PBEsol run on Cs2NaYBr6 [Fm-3m], lattice parameters set to Cs2NaYCl6 values finished: calculated electronic band gap = 4.04 eV
rev-vdW-DF2 run on β-FeB [Pnma] finished: density of states within about 0.2 eV of the Fermi energy = 0.807 states/eV per atom, degree of spin polarisation around EF = -77.42 %, maximum atom-resolved spin moment = 1.160 Bohr magnetons [lab value: ordered moment 1.1 μB (for Fe, 4 K, magnetisation)]